Computed values

At the the RPA on formation and cohesion (on r2SCAN's orbitals) level, In₁₀SnS₁₄ (Pm, no. 6) shows a RPA atomization energy per atom of 3.34 eV/atom.
At the the RPA on formation and cohesion (on r2SCAN's orbitals) level, β-Na₂S₂ shows a RPA atomization energy per atom of 2.95 eV/atom and a formation energy from exact exchange plus RPA correlation (EXX+RPA) of -1.08 eV/atom. Experiment gives it a formation enthalpy of -398 kJ/mol (powder, 298.15 K, experimental value quoted from the National Bureau of Standards tables).
According to the RPA on formation and cohesion (on r2SCAN's orbitals), Hf4TaOs5 (P4/mmm) has a RPA atomization energy per atom of 8.31 eV/atom and a formation energy from exact exchange plus RPA correlation (EXX+RPA) of -0.622 eV/atom.
According to the RPA on formation and cohesion (on r2SCAN's orbitals), BaGa₄ (I4/mmm, no. 139) has a RPA atomization energy per atom of 3.03 eV/atom and a formation energy from exact exchange plus RPA correlation (EXX+RPA) of -0.49 eV/atom.